[r2SCAN+U] NiMn3Am4O12 (P-1): cell volume per atom = 11.6 Å3/atom
[DFT (PBEsol)] LiFeSn2O6 (#146), parallel spins: cell volume per atom = 11.1 Å3/atom
[DFT (r2SCAN)] Co8AuGe8Te7 (P1): cell volume per atom = 17.7 Å3/atom
[MACE-MPA-0 (machine-learned potential)] FeAl5Cd (Ama2): cell volume per atom = 15.8 Å3/atom
[r2SCAN+rVV10] ilmenite-type silver metaantimonate: cell volume per atom = 13.6 Å3/atom [lab value: AgSbO3 (Fd-3m): volume 13.44 Å³/atom (298 K, diffraction)]
[DFT (PBEsol)] Ti5H4S2 (I4/mmm): cell volume per atom = 10.8 Å3/atom
[DFT (r2SCAN)] Fe7Ni5 (#65): cell volume per atom = 11.4 Å3/atom
[r2SCAN+rVV10] Tl2CuGeCl5 (#36): cell volume per atom = 25.7 Å3/atom
[r2SCAN+rVV10] AgCdScCl6 (P-31c): cell volume per atom = 24.0 Å3/atom
[HISS] chalcopyrite-type zinc tin antimonide, +3% [100] uniaxial strain: cell volume per atom = 31.5 Å3/atom
[rev-vdW-DF2] Br3F (#36): cell volume per atom = 27.1 Å3/atom
[DFT (r2SCAN)] Ba2PdUO6 (#12): cell volume per atom = 16.2 Å3/atom
[DFT (r2SCAN)] Ba2Zn3In4Ge (P-4m2): cell volume per atom = 25.8 Å3/atom
[DFT (r2SCAN)] WFe2Ni6 (C2/m): cell volume per atom = 11.3 Å3/atom
[SevenNet-0 (machine-learned potential)] BaZn2Sn3 (P6/mmm): cell volume per atom = 27.6 Å3/atom
[r2SCAN+U] K2Cu(CO3)2 (#43): cell volume per atom = 14.0 Å3/atom [lab value: volume 14.11 Å³/atom (diffraction)]